Q: What does r²SCAN give for CaNiGa3Ge (space group I4mm)?
A: The formation energy is -0.42 eV per atom.

Task: estimate the HSE06+D3 result for Br1 Cl3 (space group No. 4).
Answer: formation energy 0.02 eV per atom

Task: estimate the PBEsol+D3 result for Cd2 Hg1 S3 (space group No. 119).
Answer: formation energy -0.66 eV per atom

Q: What does r2SCAN+rVV10 give for RhAsO (space group P213)?
A: The formation energy is -0.97 eV per atom.

Task: estimate the r²SCAN result for Cu3 Lu1 Mn4 O12 (space group No. 204).
Answer: formation energy -1.90 eV per atom

Q: What does r2SCAN+rVV10 give for Co1 Ge2 O6 Rb1 (space group No. 63)?
A: The formation energy is -1.82 eV per atom.

Task: estimate the r²SCAN result for LuIrAs (space group P-62m).
Answer: formation energy -1.05 eV per atom

Task: estimate the r²SCAN result for Bi5 Mn1 Pr3 (space group No. 193).
Answer: formation energy -0.73 eV per atom

Task: estimate the r2SCAN+rVV10 result for Ge3 Os1 Ru1 (space group No. 30).
Answer: formation energy -0.21 eV per atom

Q: What does r²SCAN give for Cr1 K2 O6 Re1 (space group No. 225)?
A: The formation energy is -2.06 eV per atom.

Q: What does GGA-PBE give for As2 Cr1 Mg1 (space group No. 122)?
A: The formation energy is -0.03 eV per atom.

Task: estimate the r²SCAN result for double perovskite La₂MgTiO₆.
Answer: formation energy -3.53 eV per atom

Q: What does r²SCAN give for Lu1 Ni2 Zr3 (space group No. 65)?
A: The formation energy is -0.26 eV per atom.

Task: estimate the BEEF-vdW result for KFeO2 (space group Ima2).
Answer: formation energy -1.58 eV per atom
When KFeO2 (Pbca) is measured, the formation enthalpy is -691 kJ/mol, or -1.79 eV/atom (298 K, thermochemical tables).

Q: What does r2SCAN+D3(BJ) give for C2 K2 O6 Sr1 (space group No. 166) (remark: doubtful: it includes the strain energy of another functional's geometry)?
A: The formation energy is -2.19 eV per atom.

Task: estimate the r2SCANh result for Br1 Mg2 Rb1 Se2 (space group No. 26).
Answer: formation energy -1.64 eV per atom

Q: What does optB86b-vdW give for simple cubic P?
A: The formation energy is 0.07 eV per atom.
In experiments on P (red), the formation enthalpy is -18.4 kJ/mol (298 K, relative to white phosphorus).

Q: What does r2SCAN+rVV10 give for Cs2LiInCl6 (space group Fm-3m)?
A: The formation energy is -2.04 eV per atom.

Task: estimate the GGA-PBE result for B2 Cr1 Mo2 (space group No. 127).
Answer: formation energy -0.46 eV per atom

Q: What does GGA-PBEsol give for Ga2 Ti1 (space group No. 139)?
A: The formation energy is -0.25 eV per atom.

Task: estimate the r²SCAN result for NiTcO2(OH)2 (space group Fdd2).
Answer: formation energy -1.34 eV per atom

Q: What does r²SCAN give for Cl9 Cu3 Mo2 (space group No. 8)?
A: The formation energy is -0.91 eV per atom.

Q: What does GGA-PBE give for Ba4 La1 Sb1 Se4 (space group No. 129)?
A: The formation energy is -1.91 eV per atom.

Task: estimate the r²SCAN result for Bi1 Cd1 H1 Sr1 (space group No. 156).
Answer: formation energy -0.55 eV per atom

Q: What does r²SCAN give for B2 C1 Y1 (space group No. 51)?
A: The formation energy is -0.54 eV per atom.

Task: estimate the r²SCAN result for F10 H2 Hf3 (space group No. 2).
Answer: formation energy -3.39 eV per atom

Task: estimate the revPBE result for N2 Ta1 Ti2 W1 (space group No. 99).
Answer: formation energy -0.41 eV per atom

Task: estimate the MACE-MPA-0 (machine-learned potential) result for Al7 Ni1 (space group No. 12).
Answer: formation energy -0.10 eV per atom

Q: What does GGA-PBE give for ordered Cs₀.₇₅Li₀.₂₅Pb (space group No. 63)?
A: The formation energy is -0.23 eV per atom.

Q: What does r²SCAN give for Ga4 P2 S1 Si1 (space group No. 82)?
A: The formation energy is -0.42 eV per atom.

Q: What does LAK give for Ag3 In3 Sb1 Sn1 (space group No. 6) (remark: doubtful: it includes the strain energy of another functional's geometry)?
A: The formation energy is 0.14 eV per atom.

Q: What does GGA-PBE give for Ba2CuN2 (space group I4/mmm)?
A: The formation energy is -0.33 eV per atom.